DFT results

B2 PdCa / PBE / compression modulus 56 GPa
CaF2 (No. 62) / PET-MAD-S 1.6 (machine-learned potential) / formation energy -4.23 eV/atom [lab value: CaF2 (Fm-3m): formation enthalpy -291.5 kcal/mol (298 K)]
PdP4S5 (No. 136) / r2SCAN+rVV10 (remark: without LO-TO splitting) / highest-frequency Γ mode without LO–TO splitting 500 cm⁻¹
CsNaS (No. 129) / PBEsol / a 4.744 Å / c-axis lattice parameter 7.812 Å / ρ 3.551 g/cc / average distance from each atom to its closest neighbor 3.060 Å / distance from sodium to the closest atom in its first coordination shell 2.825 Å / longest Na bond length in the first coordination shell 2.825 Å [lab value: a = 4.821, c = 7.856 Å (diffraction)]
TaP2 (No. 191) / PW91+SOC / computed band gap 0.00 eV
CuGaS2–CuAlS2 mixed crystal with 38% CuAlS2 and Zn impurities at a density of 10^15 cm⁻³ (growth conditions: 740 °C, anion share 1, copper share 1) / HSE (33% exact exchange) defect energies with mass action / common logarithm of the compensating charge per cubic centimetre 16.3 / dopant chemical potential relative to saturation -1.06 eV
ordered CoIn0.2Ga0.8 (No. 123) / r²SCAN / net magnetic moment μ 0.10 Bohr magnetons per atom
NiMnFe2O6 (No. 146) / r2SCAN+U / maximum atomic magnetic moment μ_max 3.90 μB / saturation magnetic polarisation Js 0.12 T / energy of the lowest non-ferromagnetic order relative to the ferromagnetic state -127.5 meV per magnetic atom
Ba5Hf3Sb2O15 (No. 8), treated as non-magnetic / r²SCAN / ρ 7.60 g/cc / cohesive energy Ec 6.14 eV/atom
LaRuGe3 (No. 107) / r²SCAN / ρ 7.63 g/cc / energy relative to competing phases -41 meV atom⁻¹ / cohesive energy Ec 5.03 eV/atom / density of states at the Fermi energy 0.39 per eV per atom
Co6P (P4/mmm) / r²SCAN / ρ 8.20 g/cc / energy relative to competing phases 156 meV atom⁻¹ / cohesive energy Ec 4.57 eV/atom / density of states at the Fermi energy 0.93 per eV per atom
K4GeSe4 (P-43n) / r2SCAN, of the electrons alone, at long wavelengths / optical birefringence 0.000 / n 1.916